| formula | space group | system | theory | remark | result | expt. |
|---|---|---|---|---|---|---|
| Ag4Bi2O5 | Pnna | at 300 K | r²SCAN | - | κ_lat 0.90 W/(m·K); isotopically pure κph 0.91 W/(m·K); polycrystalline lattice thermal conductivity (100 nm grain size) 0.82 W/(m·K); lattice contribution to the thermal diffusivity 0.41 mm²/s; ρc_v 2.19 MJ/(m³ K); anharmonic linewidth/frequency (heat-capacity-weighted, %) 5.7 | - |
| SiAsSe | Pnna | temp. 600 K | r2SCAN+rVV10 | - | phononic part of the thermal conductivity for heat flow along the crystallographic a axis 3.9 W/(m·K); κ_lat (b axis) 4.1 W/(m·K); κph ∥ c 0.56 W/(m·K) | - |
| SrCaMgAsP | Cmc21 | at 600 K | r2SCAN+rVV10 | - | phononic part of the thermal conductivity for heat flow along the crystallographic a axis 1.7 W/(m·K); κ_lat (b axis) 1.2 W/(m·K); κph ∥ c 1.4 W/(m·K) | - |
| La2Br5 | P2_1/m | temp. 600 K | r2SCAN+rVV10 | - | phononic part of the thermal conductivity for heat flow along the crystallographic a axis 0.55 W/(m·K); κ_lat (b axis) 1.0 W/(m·K); κph ∥ c 0.71 W/(m·K) | - |
| InTe | R3m | at 300 K | r2SCAN+rVV10 | - | phononic part of the thermal conductivity for heat flow along the crystallographic a axis 7.3 W/(m·K); κ_lat (b axis) 7.3 W/(m·K); κph ∥ c 1.3 W/(m·K) | InTe (I4/mcm): thermal conductivity 0.5 W/(m K) (300 K, lattice part, approximate), thermal conductivity 1.2 W/(m K) (single crystal, along c, 300 K, less the electrons' part, PPMS thermal transport option) |
| TiAl3 | I4/mmm | temp. 600 K | r²SCAN | metallic, and in good metals electrons carry most of the heat; by r2SCAN, their part is 53 W/(m K) at 300 K; the lattice part leaves out scattering by electrons, so may be too high | κ_lat 13 W/(m·K); isotopically pure κph 13 W/(m·K); polycrystalline lattice thermal conductivity (100 nm grain size) 11 W/(m·K); lattice contribution to the thermal diffusivity 4.9 mm²/s; ρc_v 2.56 MJ/(m³ K); anharmonic linewidth/frequency (heat-capacity-weighted, %) 0.94 | - |
| CaMgSe2 | R-3m | temp. 300 K | r²SCAN | - | phononic part of the thermal conductivity for heat flow along the crystallographic a axis 5.3 W/(m·K); κ_lat (b axis) 5.3 W/(m·K); κph ∥ c 6.4 W/(m·K) | - |
| ordered Sr0.5Ca0.5Al2O4 | Imm2 | temp. 300 K | r²SCAN | - | κ_lat 3.5 W/(m·K); isotopically pure κph 3.5 W/(m·K); polycrystalline lattice thermal conductivity (100 nm grain size) 2.8 W/(m·K); lattice contribution to the thermal diffusivity 1.5 mm²/s; ρc_v 2.26 MJ/(m³ K); anharmonic linewidth/frequency (heat-capacity-weighted, %) 2.4 | - |
| Sr2MgMoO6 | I4/m | at 300 K | r²SCAN | - | κ_lat 2.5 W/(m·K); isotopically pure κph 2.5 W/(m·K); polycrystalline lattice thermal conductivity (100 nm grain size) 2.3 W/(m·K); lattice contribution to the thermal diffusivity 0.94 mm²/s; ρc_v 2.65 MJ/(m³ K); anharmonic linewidth/frequency (heat-capacity-weighted, %) 4.1 | - |
| Sr2GeO4 | P2_1/c | temp. 600 K | r²SCAN | - | phononic part of the thermal conductivity for heat flow along the crystallographic a axis 1.2 W/(m·K); κ_lat (b axis) 1.6 W/(m·K); κph ∥ c 1.2 W/(m·K) | - |
| Sm2Be2GeO7 | P-421m | at 300 K | r²SCAN | - | κ_lat 7.0 W/(m·K); isotopically pure κph 7.1 W/(m·K); polycrystalline lattice thermal conductivity (100 nm grain size) 3.7 W/(m·K); lattice contribution to the thermal diffusivity 2.8 mm²/s; ρc_v 2.52 MJ/(m³ K); anharmonic linewidth/frequency (heat-capacity-weighted, %) 1.8 | - |
| Ca2ScTaO6 | P21/m | at 600 K | r²SCAN | - | κ_lat 2.5 W/(m·K); isotopically pure κph 2.5 W/(m·K); polycrystalline lattice thermal conductivity (100 nm grain size) 2.2 W/(m·K); lattice contribution to the thermal diffusivity 0.78 mm²/s; ρc_v 3.17 MJ/(m³ K); anharmonic linewidth/frequency (heat-capacity-weighted, %) 5.4 | - |
| KScH2As2O8 | C2/c | temp. 300 K | r²SCAN | - | κ_lat 1.3 W/(m·K); isotopically pure κph 1.3 W/(m·K); polycrystalline lattice thermal conductivity (100 nm grain size) 1.3 W/(m·K); lattice contribution to the thermal diffusivity 0.65 mm²/s; ρc_v 2.01 MJ/(m³ K) | - |
| HgIn4As4Se | R3m | temp. 300 K | r2SCAN+rVV10 | - | phononic part of the thermal conductivity for heat flow along the crystallographic a axis 3.6 W/(m·K); κ_lat (b axis) 3.6 W/(m·K); κph ∥ c 1.3 W/(m·K) | - |
| PtGeSe4 | C2/m | temp. 600 K | r2SCAN+rVV10 | - | κ_lat 7.0 W/(m·K); isotopically pure κph 7.2 W/(m·K); polycrystalline lattice thermal conductivity (100 nm grain size) 4.9 W/(m·K); lattice contribution to the thermal diffusivity 3.8 mm²/s; ρc_v 1.84 MJ/(m³ K); anharmonic linewidth/frequency (heat-capacity-weighted, %) 1.6 | - |
| Ba2FeTaO6 | Fm-3m | temp. 300 K | r2SCAN+U | - | κ_lat 7.0 W/(m·K); isotopically pure κph 7.1 W/(m·K); polycrystalline lattice thermal conductivity (100 nm grain size) 5.1 W/(m·K); lattice contribution to the thermal diffusivity 2.8 mm²/s; ρc_v 2.55 MJ/(m³ K); anharmonic linewidth/frequency (heat-capacity-weighted, %) 2.1 | - |
| CrUSe3 | Pnma | temp. 300 K | r²SCAN | - | phononic part of the thermal conductivity for heat flow along the crystallographic a axis 1.4 W/(m·K); κ_lat (b axis) 1.2 W/(m·K); κph ∥ c 1.0 W/(m·K) | - |
| TiRuIrGa | F-43m | temp. 300 K | r²SCAN | - | κ_lat 17 W/(m·K); isotopically pure κph 18 W/(m·K); polycrystalline lattice thermal conductivity (100 nm grain size) 11 W/(m·K); lattice contribution to the thermal diffusivity 6.1 mm²/s; ρc_v 2.73 MJ/(m³ K); anharmonic linewidth/frequency (heat-capacity-weighted, %) 0.39 | - |
| Ni19Ge12 | C2 | temp. 300 K | r²SCAN | metallic, and in good metals electrons carry most of the heat; the lattice part leaves out scattering by electrons, so may be too high | phononic part of the thermal conductivity for heat flow along the crystallographic a axis 1.4 W/(m·K); κ_lat (b axis) 1.4 W/(m·K); κph ∥ c 1.2 W/(m·K) | - |
| LaCoIrO6 | P312 | at 300 K | r2SCAN+U | - | κ_lat 5.4 W/(m·K); isotopically pure κph 5.4 W/(m·K); polycrystalline lattice thermal conductivity (100 nm grain size) 4.1 W/(m·K); lattice contribution to the thermal diffusivity 2.2 mm²/s; ρc_v 2.44 MJ/(m³ K); anharmonic linewidth/frequency (heat-capacity-weighted, %) 1.2 | - |
| RaAl4S7 | Pmn2_1 | temp. 300 K | r²SCAN | - | κ_lat 1.5 W/(m·K); isotopically pure κph 1.5 W/(m·K); polycrystalline lattice thermal conductivity (100 nm grain size) 1.2 W/(m·K); lattice contribution to the thermal diffusivity 0.96 mm²/s; ρc_v 1.51 MJ/(m³ K); anharmonic linewidth/frequency (heat-capacity-weighted, %) 1.8 | - |
| PdGaTeO6 | C2/c | temp. 600 K | r²SCAN | - | phononic part of the thermal conductivity for heat flow along the crystallographic a axis 6.3 W/(m·K); κ_lat (b axis) 6.2 W/(m·K); κph ∥ c 5.1 W/(m·K) | - |
| rhombohedral LaWN3 | - | temp. 300 K | r²SCAN | - | phononic part of the thermal conductivity for heat flow along the crystallographic a axis 7.8 W/(m·K); κ_lat (b axis) 7.8 W/(m·K); κph ∥ c 6.9 W/(m·K) | - |
| LiMn4O8 | P212121 | at 600 K | r2SCAN+U | - | phononic part of the thermal conductivity for heat flow along the crystallographic a axis 6.2 W/(m·K); κ_lat (b axis) 6.2 W/(m·K); κph ∥ c 6.3 W/(m·K) | - |
| Al(SeO4)F | C2/c | temp. 300 K | r²SCAN | - | κ_lat 6.6 W/(m·K); isotopically pure κph 6.6 W/(m·K); polycrystalline lattice thermal conductivity (100 nm grain size) 5.1 W/(m·K); lattice contribution to the thermal diffusivity 2.7 mm²/s; ρc_v 2.39 MJ/(m³ K); anharmonic linewidth/frequency (heat-capacity-weighted, %) 1.8 | - |
| Ba3B2N4 | P212121 | at 300 K | r²SCAN | - | κ_lat 1.0 W/(m·K); isotopically pure κph 1.0 W/(m·K); polycrystalline lattice thermal conductivity (100 nm grain size) 0.92 W/(m·K); lattice contribution to the thermal diffusivity 0.65 mm²/s; ρc_v 1.61 MJ/(m³ K); anharmonic linewidth/frequency (heat-capacity-weighted, %) 5.6 | - |
| CaMoSbO6 | C2/c | temp. 300 K | r2SCAN+U | - | phononic part of the thermal conductivity for heat flow along the crystallographic a axis 3.8 W/(m·K); κ_lat (b axis) 3.8 W/(m·K); κph ∥ c 2.2 W/(m·K) | - |
| FeSeS | P2_1/c | temp. 300 K | r²SCAN | - | phononic part of the thermal conductivity for heat flow along the crystallographic a axis 23 W/(m·K); κ_lat (b axis) 24 W/(m·K); κph ∥ c 25 W/(m·K) | - |
| HfTi2Ni4Sb4 | I-42m | temp. 300 K | r²SCAN | - | phononic part of the thermal conductivity for heat flow along the crystallographic a axis 8.9 W/(m·K); κ_lat (b axis) 8.9 W/(m·K); κph ∥ c 9.0 W/(m·K) | - |
| LaAlO3 | Imma | at 600 K | r²SCAN | - | κ_lat 5.6 W/(m·K); isotopically pure κph 5.6 W/(m·K); polycrystalline lattice thermal conductivity (100 nm grain size) 5.2 W/(m·K); lattice contribution to the thermal diffusivity 1.6 mm²/s; ρc_v 3.50 MJ/(m³ K); anharmonic linewidth/frequency (heat-capacity-weighted, %) 4.8 | - |
| Fe2SiO4 olivine | - | temp. 300 K | r2SCAN+U | - | phononic part of the thermal conductivity for heat flow along the crystallographic a axis 2.1 W/(m·K); κ_lat (b axis) 5.2 W/(m·K); κph ∥ c 4.7 W/(m·K) | thermal conductivity 3.16 W/(m K) (fayalite, 293 K), thermal conductivity 3 W/(m K) (polycrystal, 94% dense, 295 K, quoted from Takeda et al.) |
| CaMg2AsP | P3m1 | temp. 300 K | r²SCAN | - | κ_lat 5.9 W/(m·K); isotopically pure κph 6.0 W/(m·K); polycrystalline lattice thermal conductivity (100 nm grain size) 4.2 W/(m·K); lattice contribution to the thermal diffusivity 3.5 mm²/s; ρc_v 1.68 MJ/(m³ K); anharmonic linewidth/frequency (heat-capacity-weighted, %) 1.1 | - |